Calculated properties

| formula | symmetry | theory | energy of Mn²⁺'s emission [eV] |
|---|---|---|---|
| Ca2ZrO4 | Pbam | a hybrid's calculation of manganese's light (HSE06 ΔSCF on r²SCAN+U's structure, scaled to measurement) | 1.582 |